* Im-3m Ra(100) on P-3m1 La2O3(01-11): r2SCAN+rVV10 with HSE06 band edges (remark: this method failed a lab check: a barrier's change between two metals on one substrate) electron barrier 0.99 eV, hole barrier 4.28 eV
* YF3 in P63/m, Hf on Y's site: r2SCAN with HSE06 band edges emission width at 300 K (hole capture at charge 0) 0.83 eV
* Ba3Mg2In2 in Pbcm: r²SCAN magnetisation 0.00 T, spin polarisation at Fermi level 90 %
* CuVSi in Pnma: r²SCAN net magnetic moment 0.0 μB per atom
* NiCo2Ge2 in R3m: PET-OMat-S (machine-learned potential) shear modulus (Hill average) 48.63 GPa, Young's modulus (Hill average) 132.5 GPa, elastic constant C11 297.2 GPa, elastic constant C12 148.4 GPa, elastic constant C13 100.0 GPa, elastic constant C33 199.2 GPa
* OsS2Br12 in C2/m, external pressure of 1.5 GPa: rVV10 net magnetic moment 0.1 μB per atom
* BiAg2SbSe4 in Imma, Se vacancy, Wyckoff site 8h, x = 0, y = 0.0, z = 0.25: DD-RSH-CAM transition level above valence band (+2/0) 0.30 eV, transition level below conduction band (+2/0) 0.32 eV
* RuZr2Hf3N6 in P3m1: HSE06 density of states within about 0.4 eV of the Fermi level 0.230 states/eV per atom
* Cd2Li2KRbTe4 in C222: HSE06 (remark: without LO-TO splitting) highest zone-center phonon frequency 299 cm⁻¹
* HgPbSe2 in P3m1: r2SCAN+rVV10 volume 29 Å³ per atom
* MgSc2La5 in I4mm: r²SCAN field gradient Vzz (Sc) 0.88 ×10²¹ V/m², field gradient's asymmetry (Sc) 0.15, quadrupole coupling size (Sc) 4.66 MHz, highest NQR line (Sc) 0.996 MHz, field gradient Vzz (Mg) -0.24 ×10²¹ V/m², field gradient's asymmetry (Mg) 0.00
* Sb_Si at the C54-TiSi2(010)/Si(001) interface, at a coverage of 1.35 × 10¹⁴ atoms cm⁻²: r²SCAN (remark: an idealized interface; this method failed its lab check) shift of the electron barrier (doped less clean) -0.10 eV
* a-Ta0.77La0.12Al0.11O2.27: r2SCAN+rVV10 (remark: a learned potential made the glass; this method failed its lab check; its conductivities tend to be low) Allen-Feldman thermal conductivity (100 K) 0.345 W/(m K), Allen-Feldman thermal conductivity (150 K) 0.462 W/(m K), Allen-Feldman thermal conductivity (200 K) 0.547 W/(m K), Allen-Feldman thermal conductivity (250 K) 0.610 W/(m K), Allen-Feldman thermal conductivity (400 K) 0.719 W/(m K), Allen-Feldman thermal conductivity (500 K) 0.755 W/(m K)
* TeO3 in R-3c, +0.8% biaxial strain in the (10-10) plane: r²SCAN lattice constant c 13.18 Å, density 6.244 g/cm³, mean distance to the nearest neighbour 1.920 Å, shortest distance from Te to its first shell of neighbours 1.919 Å, longest distance from Te to its first shell of neighbours 1.924 Å, strain normal to the (10-10) plane -0.425 % [expt.: unstrained TeO3 (R-3c): a = 4.896, c = 13.022 Å (diffraction), density = 5.07 g/cm³]
* Pd3SbO8 in R-3m: r²SCAN absorption of a small sphere in water (400 to 700 nm) 6.7 μm²/μm³, absorption of a small sphere in water (700 to 1350 nm) 4.1 μm²/μm³
* PtPd3Y4 in Pmm2: r²SCAN interband ε2 (0.5 eV) 25, interband ε2 (0.75 eV) 32, interband ε2 (1 eV) 24, interband ε2 (1.25 eV) 21, interband ε2 (1.5 eV) 18, interband ε2 (2 eV) 14
* Bi12GeO20 in I23: revPBE isotropic shear modulus 20.5 GPa, isotropic Young's modulus 52.7 GPa, isotropic Poisson's ratio 0.289, elastic constant C11 86.3 GPa, elastic constant C12 19.4 GPa, elastic constant C13 19.4 GPa [expt.: shear modulus = 32 GPa, Young's modulus = 82 GPa, Poisson's ratio = 0.28, C11 = 128 GPa (single crystal, 300 K), C12 = 30.5 GPa (single crystal, constant electric field)]
* Au3Pd6Fe in P21/m: r²SCAN volume 15 Å³ per atom
* SrCaCo4Ge4 in Cmmm: PBEsol+DMFT largest lasting moment of a d shell in the paramagnet 0.137 μB, largest instantaneous moment of a d shell 1.395 μB, mass enhancement of the quasiparticles 1.292
* Ni2TaZr3 in Fmm2: SevenNet-0 (machine-learned potential) lowest optical phonon at the zone centre (negative if imaginary) 68.30 cm⁻¹
* ZnMgCu2Na2Te4 in Pm: r²SCAN theoretical band gap 1.3 eV
* Ti3Ac2O9 in I4/mcm: r2SCAN for the defects, against the other code's G0W0 band edges n-type doping limit below G0W0's conduction-band bottom -0.21 eV
* Ni4BiO8 in R-3: r2SCAN+U formation energy -0.9 eV per atom
* Au3Ag2Ge in Cmmm: r²SCAN volume 18 Å³ per atom